Computed values

With r²SCAN, we obtain for the cadmium phosphide CdP3 (Pmmn) a lightness (L*) of 61, an a* coordinate in CIELAB color space of 9, a CIELAB b* of -6 and a CIELAB chroma of 11. Calculations on the cobalt silicide Co4Si5 (P21/m) with r²SCAN yield a density of states at the Fermi level of 0.19 per eV per atom. Calculations on valence-band holes in F6Ge2Zn (C2/c) with HSE06 + spin-orbit coupling yield a maximum PF/τ at 300 K of 6.8 ×10¹⁰ W/(m K² s), a maximum PF/τ at 600 K of 14 ×10¹⁰ W/(m K² s) and a maximum PF/τ at 900 K of 19 ×10¹⁰ W/(m K² s). Calculations on the calcium technetium oxide CaTcO3 (Pnma) with r²SCAN yield a technetium 4d occupation number per atom of 4.8, a technetium 4d band centre (filled states only, valence band top at zero) of -3.64 eV, an oxygen 2p occupation number per atom of 5.1 and an oxygen 2p band centre (filled states only, valence band top at zero) of -4.07 eV. Calculations on a vacant selenium site (Va_Se) in copper tin tungsten selenide Cu6SnWSe8 (F-43m) (lattice site 16e (0.38, 0.38, 0.38), growth environment where the defect forms most readily) with r²SCAN with HSE06 band edges (remark: further charges may be stable) yield an E_f(q = 0, E_F = E_VBM) of 1.32 eV. Calculations on the barium iridium oxide Ba7Ir6O19 (C2/m) with r²SCAN yield an average Ba Bader charge of 1.62 e, an average Ir Bader charge of 1.64 e and an average O Bader charge of -1.11 e. With r²SCAN, we obtain for the Sc-Ru-Zn compound Sc2Ru3Zn (R-3m) a K_0 of 164 GPa. Calculations on the Sr-Ag-Zn compound SrAg2Zn2 (I4/mmm) with r²SCAN yield a reflectance at 450 nm of 78 %, a reflectance at 550 nm of 78 %, a reflectance at 633 nm of 77 % and a reflectance at 650 nm of 78 %. With r²SCAN, we obtain for the titanium nickel silicide TiNi14Si (P4/mmm) a net magnetic moment μ of 0.42 Bohr magnetons per atom. Calculations on SrLaNiTaO6 (F-43m) with HSE yield a theoretical min. direct gap of 4.96 eV and a theoretical band gap with SOC of 4.73 eV. With r²SCAN+rVV10, we obtain for C18H11N3O2 (P1) a mean atoms-in-molecules (AIM) basin volume for C of 10.3 Å³, a mean atoms-in-molecules (AIM) basin volume for H of 6.2 Å³, a mean atoms-in-molecules (AIM) basin volume for O of 17.1 Å³ and a mean atoms-in-molecules (AIM) basin volume for N of 16.7 Å³. With r²SCAN, we obtain for the Ca-Pt-Au-Ga compound Ca2PtAu3Ga4 (P-4m2) a cell volume per atom of 19.8 A^3/atom. With r²SCAN, we obtain for Al2CoCrIr2Zr2 (P-4m2) a reflectance at 450 nm of 48 %, a reflectance at 550 nm of 46 %, a reflectance at 633 nm of 46 % and a reflectance at 650 nm of 46 %. Calculations on the nickel platinum sulfide NiPtS2 (Pm) with r²SCAN+rVV10 yield a net magnetic moment μ of 0.01 Bohr magnetons per atom. Calculations on the tantalum iron boride TaFe2B4 (Immm) with r²SCAN yield a site magnetic moment (max.) of 1.96 Bohr magnetons, a μ_0M of 0.00 T, a magnitude of the spin polarization at the Fermi level of 0.00 % and a min(E_non-FM) − E_FM of -63 meV per magnetic atom. Calculations on Cu2KNaRb2Sb2 (Pm) (lattice fixed to that of Rb2KNaCu2As2) with r²SCAN yield a CBM effective mass of 0.42 m0. In the lab, BBe2HO4 (Pbca) shows a = 4.436, b = 9.654, c = 12.347 Å (diffraction, on the paper's own axes). Calculations on hambergite (BBe2HO4) with r²SCAN yield a lattice parameter a of 4.426 Å, a b-axis lattice constant of 9.762 Å and a c lattice constant of 12.139 Å. Calculations on the Sr-Ca-Ga compound Sr3Ca3Ga4 (Amm2) with r²SCAN yield a K_0 of 30 GPa. Calculations on the lanthanum copper telluride LaCuTe2 (P-421m) with r²SCAN+rVV10 yield a first-neighbor distance r(Cu–Te) of 2.76 Å and a first-neighbor distance r(La–Te) of 3.08 Å. With r²SCAN+rVV10, we obtain for BaCdBiF (P4/nmm) a cell volume per atom of 26.3 A^3/atom. Calculations on the barium actinium protactinium arsenide Ba2AcPaAs4 (P2/m) with r²SCAN shifted to the HSE06 gap + spin-orbit coupling yield a refractive index n (λ → ∞) of 3.49, an ion-clamped dielectric constant of 12.2, a refractive index n (λ = 589 nm) of 3.21, a long-wavelength birefringence of 0.245, an optical anisotropy Δn (589 nm) of 0.073 and a direct-transition absorption onset at α = 1 × 10⁴ cm⁻¹ of 0.77 eV. With r²SCAN, we obtain for the Ca-Pt compound Ca5Pt3 (P63/mcm) a plasma frequency ω_p of 2.70 eV, a Fermi velocity v_F (rms) of 4.98 ×10⁵ m/s, a ρλ of 35.8 ×10⁻¹⁶ Ω m², a lowest Drude plasma frequency of 1.79 eV, a ħω_p (max) of 3.94 eV and a resistivity × MFP along the best axis of 17.8 ×10⁻¹⁶ Ω m². With r²SCAN, we obtain for the Ti-Mn-Au compound Ti5Mn4Au (P4/mmm) a λ_dip (reflectance) of 460 nm and a minimum reflectance of the dip of 50 %. With r²SCAN, we obtain for a magnesium–vacancy defect pair (Mg_In–Va_In) in bixbyite indium oxide a pairing energy (positive = bound) for (Mg_In-Va_In)^{-} formed from Mg_In^{-} + Va_In^{0} of 0.37 eV and a pairing energy (positive = bound) for (Mg_In-Va_In)^{3-} formed from Mg_In^{-} + Va_In^{2-} of -0.37 eV. With HSE06 + spin-orbit coupling, we obtain for phosphorus (P) (P-3m1) an undoped conductivity σ along lattice vector a divided by scattering time τ at 600 K of 0.0070 ×10¹⁸ per Ω m s, an undoped conductivity σ along lattice vector a divided by scattering time τ at 900 K of 0.16 ×10¹⁸ per Ω m s, a σ_c/τ (undoped, 600 K) of 0.0090 ×10¹⁸ per Ω m s and a σ_c/τ (undoped, 900 K) of 0.21 ×10¹⁸ per Ω m s. With r²SCAN, we obtain for the calcium rhodium gallium silicide CaRh3GaSi (P-6m2) a rhodium 4d occupation number per atom of 8.5, a DOS-weighted average of E − E_F over occupied Rh 4d states of -2.46 eV, a gallium 4s occupation number per atom of 1.2, a DOS-weighted average of E − E_F over occupied Ga 4s states of -6.98 eV, a gallium 4p occupation number per atom of 2.2 and a DOS-weighted average of E − E_F over occupied Ga 4p states of -3.25 eV. With r²SCAN, we obtain for the (131) surface of GeS5Sc6 (C2/m) (outermost layer GeS5Sc6, subsurface GeS5Sc6) an out-of-plane displacement of outer scandium atoms (positive away from the slab centre) of -0.18 Å, an out-of-plane displacement of outer sulfur atoms (positive away from the slab centre) of 0.08 Å and an out-of-plane displacement of outer germanium atoms (positive away from the slab centre) of 0.28 Å. Calculations on C4H10F4SiS2 (P21/c) (lattice fixed to that of C4H10F4GeS2) with HSE06+D3 yield a CBM effective mass of 1.41 m0. With r²SCAN, against HSE06's band edges, we obtain for a phosphorus interstitial (P_i) in strontium titanium oxide Sr4Ti3O10 (I4/mmm) a donor ionization energy ΔE_D from the conduction band edge of 0.38 eV, a defect acceptor level above the valence band edge of 2.98 eV and a deepest defect level measured from the nearest band edge of 0.38 eV. With r²SCAN, against HSE06's band edges, we obtain for a potassium-for-barium substitution (K_Ba) in barium gallium tantalum oxide Ba2GaTaO6 (Fm-3m) a dopant acceptor level above the VBM of 0.55 eV and a deepest defect level measured from the nearest band edge of 0.55 eV. With LDA, we obtain for LaTaC2 (R-3m) a DOS within ~0.2 eV of E_F of 0.272 states/eV per atom and an average v_F of 4.214 10⁵ m/s. With r²SCAN, we obtain for the bismuth magnesium zirconium oxide Bi2MgZrO6 (R3) a cell volume per atom of 13.7 A^3/atom.